trigonal CaZn$_{2}$N$_{2}$ (calcium zinc nitride) in P$\bar{3}$m1 by OFR2 => lattice constant a 3.429 Å, lattice constant c 5.946 Å [measured: a = 3.464, c = 6.01 Å (powder X-ray diffraction)]
monoclinic ordered Zr$_{0.5}$Ti$_{0.5}$WC$_{2}$ in C2/m, biaxial ε$_{∥}$ = +2.4%, (001) plane by r²SCAN => lattice constant a 10.67 Å, lattice constant b 3.186 Å, lattice constant c 5.378 Å, density 10.23 g/cm³, mean distance to the nearest neighbour 2.172 Å, shortest distance from Ti to its first shell of neighbours 2.223 Å